1. Mg2Sn(CN2)N2 in P-3m1: r2SCAN volume 10.9 Å³ per atom
2. β-cristobalite SiO2 in I-42d, +2% biaxial strain in the (001) plane: LDA volume 13.4 Å³ per atom; vs measured: unstrained SiO2 (P3221): volume = 12.57 Å³/atom (diffraction)
3. PbFCl-type BaFI: PET-OMAD-S (machine-learned potential) volume 28.0 Å³ per atom; vs measured: volume = 28.74 Å³/atom (diffraction)
4. trigonal ordered AlP0.5As0.5 in P3m1, no. 156: PET-MAD-S 1.6 (machine-learned potential) volume 21.7 Å³ per atom
5. hexagonal TiWN2 in P63/mmc, no. 194: r2SCAN volume 9.8 Å³ per atom
6. zinc-blende ZnTe: LDA volume 27.3 Å³ per atom; vs measured: volume = 28.22 Å³/atom (diffraction)
7. hexagonal tantalum diphosphide (TaP2) in P6/mmm, no. 191: SCAN volume 14.5 Å³ per atom
8. IrF5 in C2221: r2SCAN volume 14.1 Å³ per atom
9. hexagonal ScMgAu in P-62m, no. 189: r2SCAN volume 20.1 Å³ per atom
10. orthorhombic Ca2Ni2GaSi3 in Amm2, no. 38: r2SCAN volume 17.3 Å³ per atom
11. tetragonal Li4WO5 in I4/m, no. 87: HSE06 volume 8.8 Å³ per atom
12. rock-salt muriate of potash in Fm-3m, no. 225: r2SCAN volume 31.1 Å³ per atom; vs measured: volume = 31.08 Å³/atom (298 K, diffraction)